Q: What does rev-vdW-DF2 give for tin difluoride [Cmcm, #63]?
A: The volume is 18.3 Å³/atom.
Experimentally, SnF2 (P212121) has a volume of 18.11 Å³/atom (diffraction).

Q: What does MACE-MPA-0 (machine-learned potential) give for TiMoN [R3m]?
A: The volume is 12.0 Å³/atom.

Q: What does LDA give for ordered Ba$_{0.75}$Sr$_{0.25}$Te [Pm$\bar{3}$m, #221]?
A: The volume is 39.3 Å³/atom.

Task: estimate the PBE result for molybdenum monophosphide [P$\bar{6}$m2, #187] (pressure: 8 GPa).
Answer: volume 14.0 Å³/atom
When MoP (P-6m2) at ambient pressure is measured, the volume is 14.35 Å³/atom (diffraction).

Q: What does r2SCAN+rVV10 give for Cd3Te2I2 [P-4m2]?
A: The volume is 37.5 Å³/atom.

Task: estimate the r2SCAN+D4 result for BiBrCl2 [Cmcm].
Answer: volume 31.4 Å³/atom

Q: What does r²SCAN give for U$_2$WC$_3$ [P6$_3$/mmc, #194]?
A: The volume is 13.0 Å³/atom.

Task: estimate the r²SCAN result for CsBi$_2$F$_7$ [Immm, #71].
Answer: volume 19.6 Å³/atom

Task: estimate the r²SCAN result for ZrNi$_2$Al [Fm$\bar{3}$m, #225].
Answer: volume 14.1 Å³/atom

Q: What does PBEsol give for La$_2$AlGaO$_6$ [P4/mmm, #123] ((2+2) SL)?
A: The volume is 11.1 Å³/atom.

Q: What does r²SCAN give for Rb$_7$Ba$_2$Ni [C2/m, #12]?
A: The volume is 77.7 Å³/atom.

Task: estimate the r²SCAN result for Zr$_2$CoGe$_2$ [C2/m, #12].
Answer: volume 16.9 Å³/atom

Task: estimate the r²SCAN result for TiW2N3 [P-6m2].
Answer: volume 10.0 Å³/atom

Task: estimate the revPBE result for ZnO [F-43m] (-3% uniaxial strain along [111]).
Answer: volume 12.5 Å³/atom
Experimentally, unstrained ZnO (P63mc) has a volume of 11.90 Å³/atom (293 K, diffraction).

Q: What does PBE give for RuRhAl$_2$ [P4/mmm, #123] ((2+2) SL)?
A: The volume is 13.5 Å³/atom.

Q: What does vdW-DF-cx give for AuPd$_2$Sn [P$\bar{6}$m2, #187] (remark: doubtful: it relaxed to a cell whose proportions differ from the given one's by over 8%)?
A: The volume is 17.4 Å³/atom.